Calculated properties

With r2SCAN, we obtain for Mg14ScY (P4/mmm) an average Bader volume of Y of 23.9 Å^3, an average Bader volume of Sc of 19.3 Å^3 and an average Bader volume of Mg of 23.4 Å^3.
Calculations on L12 AuPd3 with r2SCAN (remark: the magnetic order is undecided) yield a magnetic moment per atom of 0.19 μ_B/atom.
With HSE06+SOC, we obtain for holes in the valence band of RbC4N5 (P21/c) (remark: The holes are so heavy that they may hop rather than move in bands, which the calculation assumes) a peak thermoelectric power factor per relaxation time at 300 K of 2.0 ×10¹⁰ W/(m K² s), a peak thermoelectric power factor per relaxation time at 600 K of 1.7 ×10¹⁰ W/(m K² s) and a peak thermoelectric power factor per relaxation time at 900 K of 1.4 ×10¹⁰ W/(m K² s).
With r²SCAN with HSE06 band edges, we obtain for Ca_{Y} in ZrY2CaO6 (R3) (Wyckoff position 3a (0, 0, 0.72)) a (0/-) charge transition level above the VBM of 1.16 eV and a (0/-) charge transition level below the CBM of 5.07 eV.
Calculations on the (101) facet of PdMg4La (Pmma) (outermost layer half a plane of Mg, subsurface La) with r2SCAN yield an outward displacement of the outermost Mg atoms relative to the slab centre of -0.09 Å.
With r2SCAN, we obtain for GaAlCaSe4 (Ama2) a cell volume per atom of 25.4 A^3/atom.
With HSE06, we obtain for neutral v_{Te} (next to 3 Hf) in a sheet of PtHf2Se4Te2 (27-site supercell) a vertical height h between the lowest and highest atoms of 3.607 Å, a mean radial shift ⟨Δr⟩ of the defect's first neighbours (negative if inward) of 0.342 Å and a maximum host-atom displacement Δr_max of 0.654 Å.
Calculations on RuYNaH6 (F-43m) with HSE06+BSE yield a lowest bright exciton energy of 3.556 eV and an index of refraction at 589 nm (excitons included) of 2.369.
Calculations on Ir2NiSr3O9 (P-3m1) with HSE06 yield a maximum magnitude of the atomic-sphere moment μ(Ni) of 1.72 Bohr magnetons, a maximum magnitude of the atomic-sphere moment μ(Ir) of 0.91 Bohr magnetons and a maximum magnitude of the atomic-sphere moment μ(O) of 0.23 Bohr magnetons.
Calculations on C13H11Br2N2Sb (Cm) (+2% (001) biaxial strain, out-of-plane dimension fixed) with r2SCAN (remark: doubtful) yield a harmonic mean of the directional hole effective masses of 6.538 m₀.
Calculations on RuNb2Ta (P4/mmm) with r2SCAN yield a principal component of the electric field gradient at the tantalum site of 20.9 ×10²¹ V/m², an asymmetry parameter of the electric field gradient at Ta of 0.00, an unsigned quadrupole coupling constant (QCC) of Ta of 1604 MHz, a max. NQR freq. (Ta) of 344 MHz, a principal component of the electric field gradient at the niobium site of 0.36 ×10²¹ V/m² and an asymmetry parameter of the electric field gradient at Nb of 0.00.
Calculations on ZrMn2LiSe6 (P-3m1) with r²SCAN+rVV10 yield a saturation magnetisation μ_0M_s of 0.38 T and a spin polarization of the density of states at the Fermi level of 100 %.
With r2SCAN, we obtain for B6O (R-3m) a cell volume per atom of 7.3 A^3/atom. Experiment gives it a volume of 7.34 Å³/atom (diffraction).
With r2SCAN, we obtain for SnGa2Pt3 (P21/m) an imaginary dielectric function ε2 (interband only) at 3 eV of 12 and an imaginary dielectric function ε2 (interband only) at 5 eV of 8.2.
With r2SCAN, we obtain for PtSi3P2 (P1) an elastic stiffness constant C45 of -9.3 GPa, an elastic stiffness constant C46 of -23.7 GPa and an elastic stiffness constant C56 of 6.7 GPa.
With r2SCAN, we obtain for ScPd2In2 (R-3m) an imaginary dielectric function ε2 (interband only) at 0.5 eV of 21, an imaginary dielectric function ε2 (interband only) at 0.75 eV of 32, an imaginary dielectric function ε2 (interband only) at 1 eV of 37, an imaginary dielectric function ε2 (interband only) at 1.25 eV of 41, an imaginary dielectric function ε2 (interband only) at 1.5 eV of 26 and an imaginary dielectric function ε2 (interband only) at 2 eV of 19.